Simulation summary

C24H30N6O6S2 in P-1
functional: r2SCAN+rVV10
effective hole mass at 9 degrees from the direction perpendicular to the a–c plane: 3.6 m0
valence-band hole effective mass at an angle of 8° to a: 10 m0

I-42d zinc tin antimonide (101) on top of I-42d silver aluminum telluride (101), lattice match 2
functional: r2SCAN+rVV10
W_sep: 0.69 J/m^2
shortest interfacial contact distance: 2.55 Å

rhombohedral AlGeS in #166
functional: r2SCAN with spin–orbit coupling
remark: The undoped crystal's own electrons and holes change the coefficient by 10 μV/K or more up to 10¹⁸ per cm³ at 600 K and up to 10¹⁹ at 900 K, and the second set's often at heavier doping and lower temperature too. Those values hang on the gap, and on giving electrons and holes the same relaxation time. r2SCAN usually makes a gap too narrow. HSE06 gives these bands a gap of 0.78 eV
S_undoped(300 K) with DOS scattering: 754 uV/K
S_undoped(600 K) with DOS scattering: 374 uV/K
S_undoped(900 K) with DOS scattering: 257 uV/K

Tb3Co2Ge4 in C2/m
functional: DFT (r2SCAN)
orbital-resolved DOS at EF for Tb 5d (eV⁻¹ per Tb atom): 0.54
orbital-resolved DOS at EF for Co 3d (eV⁻¹ per Co atom): 0.74
orbital-resolved DOS at EF for Ge 4s (eV⁻¹ per Ge atom): 0.020
orbital-resolved DOS at EF for Ge 4p (eV⁻¹ per Ge atom): 0.19

ZrS2 in R-3m
functional: r2SCAN+rVV10
modulus of rigidity: 19.4 GPa
Young's modulus E: 49.4 GPa
Poisson's ratio (μ): 0.27
D_calc: 3.67 g/cc
bulk modulus (K): 27.2 GPa
universal anisotropy index A^U: 13
experiment: ZrS2 (P-3m1): density 3.78 g/cm³, bulk modulus 32.7 GPa (powder, synchrotron XRD without pressure medium)

CaMgSbI, sheet, two layers, parallel, I over Ca
functional: r2SCAN+D3(BJ)
electron affinity χ: 3.57 eV

monoclinic Ce4Te3S4 in #12
functional: r2SCAN+rVV10
largest sphere-integrated spin magnetisation: 1.00 Bohr magnetons
energy of the lowest competing magnetic order relative to the lowest altermagnetic order: -0.8 meV per magnetic atom

rhombohedral Bi3Sb in #160
functional: r2SCAN+rVV10
imaginary dielectric function ε2 (interband only) at 0.5 eV: 105
imaginary dielectric function ε2 (interband only) at 0.75 eV: 74
imaginary dielectric function ε2 (interband only) at 1 eV: 69
imaginary dielectric function ε2 (interband only) at 1.25 eV: 68
imaginary dielectric function ε2 (interband only) at 1.5 eV: 62
imaginary dielectric function ε2 (interband only) at 2 eV: 49

cubic Ti6Co7Al16(100) surface in #225, top layer half a plane of Co, then Ti
functional: DFT (r2SCAN)
γ_surf: 2.19 J/m^2

trigonal CaMg2P2 in #164
functional: DFT (r2SCAN)
lattice vibrational free energy at 50 K: 44 meV per atom
lattice vibrational free energy at 100 K: 42 meV per atom
lattice vibrational free energy at 200 K: 30 meV per atom
lattice vibrational free energy at 298 K: 9 meV per atom
lattice vibrational free energy at 600 K: -98 meV per atom
lattice vibrational free energy at 1000 K: -297 meV per atom

tetragonal FePd3Cu2 in #123
functional: DFT (r2SCAN)
bare conduction-electron plasma energy Ep: 4.95 eV
−Re(ε)/Im(ε) at a wavelength of 633 nm: 0.50
solar absorptance αs (opaque): 35 %
VLT (10 nm film): 21 %
hyperbolic window width: 0.00 eV
interband ε2 averaged over 800–2500 nm: 40

zinc-blende InSb, calculated at 600 K
functional: r2SCAN+rVV10
cubic force at classical thermal amplitudes (% of harmonic): 28
percent 4-phonon contribution to τ⁻¹ of heat-carrying phonons: 38
coherences' conductivity κC as a percentage of total lattice thermal conductivity: 1

monoclinic Ca2HfTaP4 in #10
functional: DFT (r2SCAN)
Fermi-level DOS including spin-orbit effects: 0.28 per eV per atom
cohesive energy including spin-orbit coupling: 5.15 eV/atom

monoclinic Fe5O8 in #12
functional: hybrid DFT (HSE06)
computed minimum vertical gap between the valence and conduction bands: 1.68 eV

Fm-3m LaTe(100) on Fm-3m NaF(100), fit 2
functional: r2SCAN+rVV10
remark: this method failed a lab check: work of separation
W_sep: 0.298 J/m^2

Zn3GaRhO6 in R3m, at 300 K
functional: DFT (r2SCAN)
median vg of heat-carrying phonons along the κ_max direction: 2.5 km/s
τ_median of heat carriers along the axis of largest κ: 20 ps